DFT results

When In1 O1 Sr3 in Pm-3m, #221 is calculated with r²SCAN+rVV10, the average volume per atom is 28 A^3/atom.

When CsAgTe2 in C2/m is calculated with r²SCAN+rVV10, the average volume per atom is 36 A^3/atom.

When Ni1 Pb2 Sr1 in Cmcm, #63 is calculated with vdW-DF-cx, the average volume per atom is 26 A^3/atom.

We ran r²SCAN on Ba3 Ga8 in Immm, #71 and found that its average volume per atom is 26 A^3/atom.

We ran r²SCAN on La1 Pd2 Sn2 in I4/mmm, #139 and found that its average volume per atom is 23 A^3/atom.

When a randomly substituted solid solution of LaRh0.25Cu0.75Ge2 in Cmcm, #63 is calculated with r²SCAN, the average volume per atom is 20 A^3/atom.

We ran PET-MAD-S 1.6 (machine-learned potential) on Ag1 Hg2 La8 in C2/m, #12 (remark: doubtful: it relaxed to a cell whose proportions differ from the given one's by over 8%) and found that its average volume per atom is 32 A^3/atom.

When Co2 Ge1 Li1 in Fm-3m, #225 is calculated with r²SCAN, the average volume per atom is 11 A^3/atom. As measured, it has a volume of 11.41 Å³/atom (diffraction).

We ran SevenNet-0 (machine-learned potential) on Cr3NbHf2N6 in P3m1 (at 7.5 GPa) and found that its average volume per atom is 10 A^3/atom.

When ordered Mg0.75Cd0.25Te in P-43m, #215 is calculated with r²SCAN, the average volume per atom is 34 A^3/atom.

We ran r²SCAN on Li2 P2 Se6 in C2/m, #12 and found that its average volume per atom is 24 A^3/atom.

When F1 I3 in Cmc2_1, #36 is calculated with SCAN+rVV10, the average volume per atom is 35 A^3/atom.

When Cu1 Pt2 Se4 in P2/m, #10 is calculated with r²SCAN, the average volume per atom is 21 A^3/atom.

When chalcopyrite MgSiP2 is calculated with r²SCANh, the average volume per atom is 21 A^3/atom. As measured, it has a volume of 20.65 Å³/atom (diffraction).

When As1 Pd1 V1 in P-62m, #189 is calculated with LDA, the average volume per atom is 14 A^3/atom.

We ran r²SCAN+rVV10 on HoClF2 in Pnma and found that its average volume per atom is 14 A^3/atom.